First-principles data

[DFT-HSE06] Ce3BiO4 [P4/mmm]: maximum absolute local magnetic moment on Ce (atomic-sphere integration) = 0.82 μ_B
[r2SCAN+rVV10] La3RuTe [Pnma]: g(EF) = 0.81 per eV per atom
[DFT-r2SCAN] TiIrCuZn [I-4m2]: B0 = 191 GPa
[r2SCAN+rVV10 shifted to the HSE06 gap] orthorhombic vanadium pentoxide [Pmmn]: photon energy at which the direct absorption coefficient reaches 1 μm⁻¹ = 3.80 eV, computed E_onset − Eg = 0.53 eV, photon energy at which the direct absorption coefficient reaches 10 μm⁻¹ = 3.92 eV, direct optical absorption coefficient α at λ = 589 nm = 0.00 per μm, photovoltaic efficiency limit of a 0.5 μm film from direct optical transitions = 0.3 %
[r2SCAN+U] CoIn2GeO6 [R3]: volume per atom = 11 Å³ per atom
[DFT-r2SCAN] Ba2Sb2O7 [Imma], (110)-oriented surface (remark: may be polar): γ_surf = 1.1 J/m²
[DFT-r2SCAN] GdWO4Br [P-1], at 300 K: third-order force as a percentage of the second-order force for classical thermal displacements = 15
[r2SCAN+rVV10] K3Ca2UTe6 [C2/m]: K 3p electron count per atom (filled states) = 6.0, mean energy of the filled potassium 3p states measured from the valence band edge = -13.25 eV, U 6d electron count per atom (filled states) = 2.6, U 5f electron count per atom (filled states) = 2.9, mean energy of the filled uranium 5f states measured from the valence band edge = -0.40 eV, Te 5s electron count per atom (filled states) = 1.8
[DFT-HSE06] monoclinic AlNbO4 [C2/m], interstitial H: (+/0) donor level above the valence band = 4.01 eV, (+/0) donor level below the conduction band = 0.66 eV, (0/−) acceptor level above the valence band = 4.33 eV, (0/−) acceptor level below the conduction band = 0.34 eV
[r2SCAN+rVV10 with HSE06 band edges] Li3PO4(100)/LiNbO2(0001) interface: valence band offset Ev(Li3PO4) − Ev(LiNbO2) = -4.49 eV, conduction band offset Ec(Li3PO4) − Ec(LiNbO2) = 1.12 eV
[r2SCAN+U] K2VF5·H2O [C2/c]: volume per atom = 14 Å³ per atom [measured: volume 13.87 Å³/atom (293 K, diffraction)]
[DFT-r2SCAN] β-strontium aluminate [P63], (10-10)-oriented surface, outermost layer 2 O, subsurface O: γ_surf = 1.6 J/m²
[DFT-r2SCAN] Sc6Ni5Ir [Cmmm]: Re(ε) at 633 nm = -1.5, imaginary part of the dielectric function at 633 nm = 7.0
[DFT-r2SCAN] samarium disilicate (Sm2Si2O7) [P21/c] (remark: 4f moments left out): magnetic moment = 0.0 μB/atom
[r2SCAN+rVV10] KSnP [P63mc], (10-10)-oriented surface: work function Φ = 3.1 eV